Simulation summary

compound & symmetry & system & method & remark & result & experiment \\
\hline
C12H9ClN4O3 & Cc, #9 & - & r²SCAN+rVV10 & - & electron m* (∥ a) 3.6 mₑ; conduction-band effective mass normal to the (001) plane 23 mₑ & - \\
Rb2TeO3 & P321, #150 & - & HSE & - & lowest Γ-point phonon frequency excluding acoustic modes (imaginary reported as negative) 54.04 cm⁻¹ & - \\
GaVS4 & Pnc2, #30 & - & HSE & - & V/N 18 Å3/atom & - \\
LaRhO3 & Cmcm & - & r²SCAN & - & K/G 2.39; longitudinal acoustic velocity 6.22 km/s; transverse wave speed cT 3.22 km/s; Debye-averaged speed of sound 3.61 km/s; θ_Debye 465 K; minimal lattice thermal conductivity (k_min) 1.3 W m⁻¹ K⁻¹ & - \\
BaZrO3 & I4/mcm & - & PBE0 & - & calculated electronic band gap 5.5 eV & BaZrO3 (perovskite, Pm-3m): band gap = 5.0 eV (powder, optical spectroscopy) \\
Sb3Ga3N5As & P3m1, #156 & pressure: 3 GPa & LDA & - & near-Fermi-level density of states (DOS, window half-width ≈ 0.4 eV) 0.230 states/eV per atom & - \\
LaAgSe2 & P-421m, #113 & - & HSE & - & calculated minimum direct energy gap 1.90 eV & - \\
AlSb & - & Al_Sb & HSE & further charges may be stable & photoluminescence linewidth at 300 K for recombination of a valence-band hole with the defect in charge state -2 0.26 eV & - \\
La8GeP5 & I-4, #82 & - & r²SCAN+rVV10 & - & electronic DOS at the Fermi energy 0.95 per eV per atom & - \\
CaNiGa & Pnma, #62 & - & r²SCAN & - & mean net atomic charge of Ca from Bader analysis 1.32 e; mean net atomic charge of Ni from Bader analysis -0.81 e; mean net atomic charge of Ga from Bader analysis -0.51 e & - \\
ZnO & - & V_O–V_O center & r²SCAN & v_O–v_O(+4) may not be converged & metastable transition level ε(3+/4+) measured from the VBM 0.14 eV & - \\
Ge3As2P & C2/m & - & r²SCAN+rVV10 & - & energy above the ground-state hull 3 meV per atom; crystal binding energy relative to isolated atoms 3.68 eV atom⁻¹; theoretical density 4.80 g/cc & - \\